Computed values

Experimentally, Zn2GeO4 (R-3) has a volume of 13.41 Å³/atom (diffraction). With DFT (LDA), we obtain for cubic spinel Zn₂GeO₄ a volume of 10.0 Å^3/atom.

Calculations on Na₂LiIrBr₆ (R3, #146) with r2SCAN+rVV10 yield a volume of 26.7 Å^3/atom.

With PBEsol+U, we obtain for Zn₂SnTe₄ (P4̄2m, #111) a volume of 30.8 Å^3/atom.

With r2SCAN+U+rVV10, we obtain for RbZnVCl₆ (C2, #5) a volume of 27.5 Å^3/atom.